Simulation summary

Q: What does r2SCAN+rVV10 with HSE06 band edges give for HfSe₃ (001)/Gd₂O₃ (110) (remark: 4f levels left out)?
A: The valence-band edge of the film above that of the substrate is 0.457 eV and the conduction-band edge of the film above that of the substrate is -4.11 eV.

Experiment gives Hg (P21/c) a volume of 45.13 Å³/atom (diffraction).
Task: estimate the r2SCAN meta-GGA result for Hg (space group Im3̄m).
Answer: atomic volume 27.0 A^3/atom

Q: What does r2SCAN meta-GGA give for Au₃Sr₂Ba₂ (space group I2₁3)?
A: The perceptual lightness L* is 87, the CIELAB a* (+ red, − green) is -3, the b* (CIELAB color) is 9 and the chroma C* is 9.

Task: estimate the PET-OMat-S (machine-learned potential) result for Mo₅W₂Zr (space group I4/mmm).
Answer: lowest zone-centre optic mode frequency (negative when imaginary) 119.7 1/cm